{"compound": "RbLi2PbF5", "space_group": "P4/mmm", "method": "DFT (r2SCAN)", "field gradient's asymmetry (Pb)": 0.00}
{"compound": "cubic GaZnTi6", "space_group": "Pm-3, No. 200", "method": "BEEF-vdW", "density of states within about 0.2 eV of the Fermi level [states/eV per atom]": 0.871}
{"compound": "Sr2DyMoO6", "space_group": "P21/c", "method": "hybrid DFT (HSE06)", "electronic permittivity": 4.48, "refractive index": 2.12, "birefringence": 0.032, "reflectance below the gap": 0.128, "electronic polarisability [Å³ per formula unit]": 17.8}
{"compound": "NaCl-type TmN", "method": "hybrid DFT (HSE06)", "remark": "4f levels left out", "calculated band gap [eV]": 1.00}
{"compound": "monoclinic HfO2", "space_group": "P21/c, No. 14", "system": "nitrogen interstitial", "method": "hybrid DFT (HSE06)", "remark": "N_i can rearrange into a lower defect", "transition level above valence band (+3/+2) [eV]": 0.93, "transition level below conduction band (+3/+2) [eV]": 4.75, "transition level above valence band (+2/+1) [eV]": 2.00, "transition level below conduction band (+2/+1) [eV]": 3.69, "transition level above valence band (+1/0) [eV]": 2.51, "transition level below conduction band (+1/0) [eV]": 3.18}
{"compound": "zinc-blende ZnS", "system": "uniaxial [001] strain of -2%", "method": "DFT (PBEsol)", "lowest optical phonon at the zone centre (negative if imaginary) [cm⁻¹]": 280.0, "mean electronic relative permittivity": 6.067, "long-wavelength refractive index (mean over directions)": 2.463, "birefringence (extraordinary less ordinary index)": -0.022, "observed": "unstrained ZnS (F-43m): electronic permittivity 5.13; unstrained ZnS (cubic, F-43m): refractive index 2.3 (at 1060 nm, 298 K); unstrained ZnS (wurtzite, P63mc): size of the birefringence 0.02"}
{"compound": "cubic Mo3W", "space_group": "Pm-3n, No. 223", "method": "DFT (r2SCAN)", "bulk modulus [GPa]": 279}
{"compound": "TlAgMnBr6", "space_group": "P312", "method": "r2SCAN+U+rVV10", "sizes of spin moments (with spin-orbit coupling, Mn) [μB]": 4.54}
{"compound": "rhombohedral YSb5O12", "space_group": "R-3m, No. 166", "method": "hybrid DFT (HSE06)", "calculated least direct gap [eV]": 4.93, "calculated band gap with spin-orbit coupling [eV]": 4.66, "calculated least direct gap with spin-orbit coupling [eV]": 4.92}
{"compound": "rhombohedral YLi2RbCl6", "space_group": "R-3, No. 148", "system": "sheared by +1.8% between the [0001] and [1-100] axes", "method": "DFT (PBEsol)", "lowest optical phonon at the zone centre (negative if imaginary) [cm⁻¹]": 44.93}
{"compound": "CeTi2O6", "space_group": "C2/c", "method": "DFT (r2SCAN)", "electrons per atom (filled shells, Ce 5d)": 1.3, "band centre from the valence band top (filled shells, Ce 5d) [eV]": -2.90, "electrons per atom (filled shells, Ce 4f)": 0.8, "band centre from the valence band top (filled shells, Ce 4f) [eV]": -1.39, "electrons per atom (filled shells, Ti 3d)": 1.9, "band centre from the valence band top (filled shells, Ti 3d) [eV]": -2.88}
{"compound": "rhombohedral GaMn", "space_group": "R-3m, No. 166", "system": "gallium-site lead (site 2 of 3), 1 in every 13 substituted", "method": "DFT (PBEsol)", "remark": "doubtful", "net spin moment of the cell [μB]": 21.67}
{"compound": "C15H15N3O2", "space_group": "P-1", "system": "at 2 GPa", "method": "HISS", "calculated smallest direct gap [eV]": 2.210, "hole mass (harmonic mean over directions) [m_e]": 2.026}
{"compound": "cubic Cu", "space_group": "Fm-3m, No. 225", "system": "interstitial nitrogen diffusion, fcc", "method": "DFT (r2SCAN)", "migration barrier (in all three dimensions) [eV]": 1.06}
{"compound": "monoclinic Ta3RuLu12O28", "space_group": "C2, No. 5", "method": "DFT (r2SCAN)", "net magnetic moment [μB/atom]": 0.00}
{"compound": "tetragonal PdMnTi4", "space_group": "P4/mmm, No. 123", "method": "DFT (r2SCAN)", "wavelength (dip in reflectance) [nm]": 400, "reflectance (dip in reflectance) [%]": 48}
{"compound": "BaPt4Ge4", "space_group": "I4/m", "method": "DFT (r2SCAN)", "permittivity at 633 nm (ε1)": 12, "permittivity at 633 nm (ε2)": 17}
{"compound": "hexagonal SnPtMg(10-10)", "space_group": "P-62m, No. 189", "system": "t_film = 4.3 Å", "method": "r2SCAN+D3(BJ)", "remark": "doubtful", "work function [eV]": 4.24}
{"compound": "SnPb2O4", "space_group": "P1", "method": "rVV10", "lowest optical phonon at the zone centre (negative if imaginary) [cm⁻¹]": 49.81}
{"compound": "amorphous Al2SiO5", "system": "Ga on Al's site, mean over sites", "method": "hybrid DFT (HSE06)", "remark": "this method failed its lab check; a learned potential made the glass; HSE06 spreads holes too much in silica; the carrier often lies away from the defect", "transition level above valence band (+1/0) [eV]": 0.49, "transition level below conduction band (+1/0) [eV]": 5.25}
{"compound": "tetragonal Ti5Cu3Ru", "space_group": "I-4m2, No. 119", "method": "DFT (r2SCAN)", "volume [Å³/atom]": 16.8}
{"compound": "monoclinic PtPd4Nb2", "space_group": "C2/m, No. 12", "method": "DFT (r2SCAN)", "elastic constant (C44) [GPa]": 106, "elastic constant (C55) [GPa]": 74.8, "elastic constant (C66) [GPa]": 102, "elastic constant (C15) [GPa]": -22.8, "elastic constant (C25) [GPa]": 6.6, "elastic constant (C35) [GPa]": 1.1}
{"compound": "Al2Pd3Zn", "space_group": "P4/mmm", "system": "on the lattice of Mg2Pd3Zn", "method": "hybrid DFT (HSE06)", "calculated band gap [eV]": 0.00}
{"compound": "tetragonal Ir2TiHfLi2GeSi", "space_group": "P-4m2, No. 115", "system": "temperature: 900, bands: hse06, carriers: holes, doping: 19", "method": "r2SCAN's bands fitted to HSE06's (with spin-orbit coupling)", "band gap of the bands used, in HSE06 with spin-orbit coupling [eV]": 1.77}
{"compound": "tetragonal AuBaF", "space_group": "P4/nmm, No. 129", "method": "DFT (r2SCAN)", "net magnetic moment [μB/atom]": 0.00}
{"compound": "La6GeSe3S2", "space_group": "C2/m", "method": "r2SCAN+rVV10", "states at the Fermi level [per eV per atom]": 0.41}
{"compound": "orthorhombic NaPF6·H2O", "space_group": "Pnna, No. 52", "method": "DFT (r2SCAN)", "quadrupole coupling size (H) [MHz]": 0.286, "highest NQR line (H) [MHz]": 0.223, "field gradient Vzz (P) [×10²¹ V/m²]": 0.30, "field gradient's asymmetry (P)": 0.78, "field gradient Vzz (O) [×10²¹ V/m²]": -15.2, "field gradient's asymmetry (O)": 0.79}
{"compound": "trigonal IrCoLaO6", "space_group": "P312, No. 149", "system": "600 K", "method": "r2SCAN+U", "lattice thermal conductivity within one 100 nm grain (a) [W/(m K)]": 2.5, "lattice thermal conductivity within one 100 nm grain (b) [W/(m K)]": 2.5, "lattice thermal conductivity within one 100 nm grain (c) [W/(m K)]": 2.1}
{"compound": "ZnSeO3", "space_group": "P21/c", "method": "DFT (r2SCAN)", "rms displacement along one axis at 298 K (Zn) [Å]": 0.106, "rms displacement along one axis at 298 K (Se) [Å]": 0.099, "rms displacement along one axis at 298 K (O) [Å]": 0.120}
{"compound": "triclinic C9H14Br2O2", "space_group": "P-1, No. 2", "method": "r2SCAN+rVV10", "energy above hull [meV/atom]": 152, "cohesive energy [eV/atom]": 4.35, "density [g/cm³]": 2.01}
{"compound": "monoclinic VLiO2", "space_group": "C2/m, No. 12", "method": "hybrid DFT (HSE06)", "calculated band gap [eV]": 2.39}
{"compound": "orthorhombic CdBa2S3", "space_group": "Pnma, No. 62", "system": "gap: G0W0, wavelength: 589, thickness: 500", "method": "an independent-particle absorption spectrum (r2SCAN, shifted to G0W0's gap)", "calculated height of the onset of absorption above the band gap [eV]": 0.16, "refractive index at 589 nm": 2.25, "birefringence at 589 nm": 0.034}